trigonal Mg2 Se1 Te1 (No. 156), +4.5% [0001]/[1-100] shear strain by r2SCAN -> lowest zone-center optical phonon frequency (negative if imaginary) 50.60 cm^-1, Tr(κ<sub>L</sub>)/3 at 300 K 12.22 W m-1 K-1, lattice contribution to the thermal conductivity normal to the c axis at 300 K 13.07 W m-1 K-1, lattice contribution to the c-axis thermal conductivity at 300 K 10.52 W m-1 K-1, isotopically pure lattice thermal conductivity κ<sub>pure</sub> at 300 K, averaged over x, y and z 12.95 W m-1 K-1
TaP (I41md), -0.8% uniaxial strain along [110] by PBEsol -> lowest zone-center optical phonon frequency (negative if imaginary) 144.3 cm^-1
AuGaSSe (P3m1) by r²SCAN+D3(BJ) -> lowest zone-center optical phonon frequency (negative if imaginary) 35.71 cm^-1
HfZrMoNi (P4mm) by PBEsol -> lowest zone-center optical phonon frequency (negative if imaginary) 82.33 cm^-1
orthorhombic Hf1 N2 Ti2 (No. 71), at 10 gigapascals by HISS -> lowest zone-center optical phonon frequency (negative if imaginary) 163.7 cm^-1
cubic Au1 Ba2 Cu1 (No. 225), keeping the Ca<sub>2</sub>AuCu lattice by SevenNet-l3i5 (machine-learned potential) -> lowest zone-center optical phonon frequency (negative if imaginary) 84.33 cm^-1
hexagonal phosphorus trichloride (No. 173) by PET-MAD-S 1.6+D3(BJ) (machine-learned potential) -> lowest zone-center optical phonon frequency (negative if imaginary) 47.67 cm^-1
ScHfZr2 (P4/mmm) by HSE06 -> lowest zone-center optical phonon frequency (negative if imaginary) -72.67 cm^-1
orthorhombic Al3 Ni5 (No. 65) by PBEsol -> lowest zone-center optical phonon frequency (negative if imaginary) 126.0 cm^-1
tetragonal Ga1 Ir1 Mg1 (No. 107), biaxially strained by +2% in the (001) plane, cell otherwise fixed by PBEsol -> lowest zone-center optical phonon frequency (negative if imaginary) 152.8 cm^-1
cubic Hg1 K2 Se1 (No. 225) by vdW-DF -> lowest zone-center optical phonon frequency (negative if imaginary) 60.64 cm^-1
GeCu2O4 (Fddd), +2% biaxial strain in the (110) plane, other dimensions held by PBEsol (remark: doubtful: it relaxed to a cell whose proportions differ from the given one's by over 8%) -> lowest zone-center optical phonon frequency (negative if imaginary) 99.04 cm^-1
tetragonal Mg1 Nb2 Ni3 (No. 123) by PBEsol -> lowest zone-center optical phonon frequency (negative if imaginary) 96.79 cm^-1
MgAg2SnSe4 (P-42m), on the lattice of MgAg2SnS4 by r2SCAN -> lowest zone-center optical phonon frequency (negative if imaginary) -44.54 cm^-1
orthorhombic Ru1 Ta5 (No. 65) by PET-OMat-S (machine-learned potential) -> lowest zone-center optical phonon frequency (negative if imaginary) 97.42 cm^-1
La2Ru2Zn (Immm) by r2SCAN -> lowest zone-center optical phonon frequency (negative if imaginary) 55.80 cm^-1
tetragonal aluminum vanadate (No. 141) by PBEsol -> lowest zone-center optical phonon frequency (negative if imaginary) 142.2 cm^-1, average high-frequency dielectric constant 4.350, onset of the high-absorption region (α ≥ 10/μm) 3.155 eV, R at 589 nm 18.70 %, refractive index at a wavelength of 589 nm 2.524, Im(ñ) at 589 nm 0.000
orthorhombic Pt1 Ta1 (No. 63), (010) in-plane biaxial strain of +1.5% by PBEsol -> lowest zone-center optical phonon frequency (negative if imaginary) 81.71 cm^-1
2H-tungsten disulfide (No. 194), (0001) in-plane biaxial strain of -2% by rev-vdW-DF2 -> lowest zone-center optical phonon frequency (negative if imaginary) 26.44 cm^-1, Tr(κ<sub>L</sub>)/3 at 300 K 142.9 W m-1 K-1, lattice contribution to the thermal conductivity normal to the c axis at 300 K 212.8 W m-1 K-1, lattice contribution to the c-axis thermal conductivity at 300 K 3.000 W m-1 K-1, isotopically pure lattice thermal conductivity κ<sub>pure</sub> at 300 K, averaged over x, y and z 199.2 W m-1 K-1; vs measured: unstrained WS2 (P63/mmc): thermal conductivity = 53 W/(m K) (bilayer), thermal conductivity = 124 W/(m K) (in the basal plane, 295 K), thermal conductivity = 2.9 W/(m K) (along c, 295 K, frequency-domain thermoreflectance)
B19 WIr, (100) in-plane biaxial strain of -0.75% by PBEsol -> lowest zone-center optical phonon frequency (negative if imaginary) 99.91 cm^-1
tetragonal K1 Na1 Se1 (No. 129) by r2SCAN -> lowest zone-center optical phonon frequency (negative if imaginary) 82.79 cm^-1, average high-frequency dielectric constant 3.532, static refractive index n(0) averaged over directions 1.879, double refraction (n<sub>e</sub> − n<sub>o</sub>) -0.004
MnCo2Sn3 (Cmmm), +2% biaxial strain in the (100) plane, other dimensions held by PET-OMat-S (machine-learned potential) -> lowest zone-center optical phonon frequency (negative if imaginary) 73.61 cm^-1
monoclinic Ga2 In2 Se3 Te1 (No. 8), (100) in-plane biaxial strain of +1% by r²SCAN+D3(BJ) -> lowest zone-center optical phonon frequency (negative if imaginary) 44.21 cm^-1
In2Ga2AsP2Sb (P2) by SevenNet-l3i5 (machine-learned potential) -> lowest zone-center optical phonon frequency (negative if imaginary) 64.89 cm^-1